(Se8)(SCl2)2 (P1) by r²SCAN+rVV10 → formation energy -0.08 eV/atom
CaMgNiAl2Si (Cmcm) by r²SCAN → formation energy -0.38 eV/atom
molybdenum(IV) selenide (P63/mmc) by HSE06+D3 → formation energy -0.76 eV/atom [experiment: formation enthalpy -234.2 kJ/mol (powder, 298.15 K, fluorine-combustion calorimetry)]
anhydrous beryllium sulfate (Pc) by HSE → formation energy -1.92 eV/atom [experiment: BeSO4 (α, I-4): formation enthalpy -288.05 kcal/mol (298 K)]
HfTi3Mo2 (Imm2) by GGA-PBE → formation energy -0.01 eV/atom
YbMnZnSb2 (P3m1) by r²SCAN → formation energy -0.58 eV/atom
Ta2NbRu3 (P4/mmm) by GGA-PBEsol → formation energy -0.27 eV/atom
PtGa (Pm-3m) by r²SCAN → formation energy -0.49 eV/atom [experiment: PtGa (P213): formation enthalpy -0.594 eV per atom (by direct synthesis calorimetry)]
PdTe (Fm-3m) by GGA-PBEsol → formation energy -0.29 eV/atom [experiment: PdTe (kotulskite, P63/mmc): formation enthalpy -37.7 kJ/mol (298.15 K)]
TiP2S6 (R3) by r²SCAN+rVV10 → formation energy -0.68 eV/atom
ScInN2 (R-3m) by GGA-PBE (remark: doubtful: it includes the strain energy of another functional's geometry) → formation energy -0.75 eV/atom
NaLa2TaO6 (R-3) by r²SCANh → formation energy -3.33 eV/atom
half-Heusler TaFeSb (F-43m) by GGA-PBEsol → formation energy -0.36 eV/atom
YAcCl6 (P-3) by r²SCAN+rVV10 → formation energy -2.81 eV/atom
SrAlSi (P-6m2) by GGA-PBEsol → formation energy -0.42 eV/atom
Cs2KCdCl5 (Pmc21) by r²SCAN+rVV10 → formation energy -2.03 eV/atom
Heusler YCu2In (Fm-3m) by r²SCAN (remark: doubtful: it includes the strain energy of another functional's geometry) → formation energy -0.37 eV/atom
perovskite NaSbO3 (Pnma) by r²SCAN+rVV10 → formation energy -1.80 eV/atom
ZrTiHf2N4 (I-4m2) by revPBE (remark: doubtful: it includes the strain energy of another functional's geometry) → formation energy -1.75 eV/atom
USc2Hf2Pt5 (Cmcm) by r²SCAN → formation energy -1.15 eV/atom
CsCuF3 (P4/mbm) by r²SCAN+rVV10 → formation energy -2.40 eV/atom
gadolinium oxide hydroxide (Pmn21) by r²SCAN+rVV10 → formation energy -2.77 eV/atom
GaAlSe2 (R3m) by r²SCAN+rVV10 → formation energy -0.76 eV/atom
strontium manganate(VI) (P21/c) by r²SCAN+U → formation energy -2.02 eV/atom